Computed values

Q: What does GW (G0W0@r²SCAN) give for PbBe2ZnSe4 in Pm?
A: The theoretical bandgap is 1.26 eV.

Task: estimate the GGA-PBEsol result for Pr2Te4O11 in C2/c.
Answer: volume per atom 15.3 Å³/atom
In experiments on it, the volume is 14.89 Å³/atom (diffraction).

Task: estimate the r²SCAN result for a (101) slab of tetragonal Fe4Si7Ta4 in I4/mmm, no. 139 (outermost layer a half-occupied layer of Ta2Si2, subsurface 2 Fe).
Answer: E_vac − EF 4.19 eV

Q: What does HSE06 with spin–orbit coupling give for holes in orthorhombic BrIn5S5 in Pmn21, no. 31?
A: The maximum power factor per unit relaxation time (PF/τ) at room temperature is 5.7 ×10¹⁰ W/(m K² s), the maximum power factor per unit relaxation time (PF/τ) at 600 K is 12 ×10¹⁰ W/(m K² s) and the maximum power factor per unit relaxation time (PF/τ) at 900 K is 17 ×10¹⁰ W/(m K² s).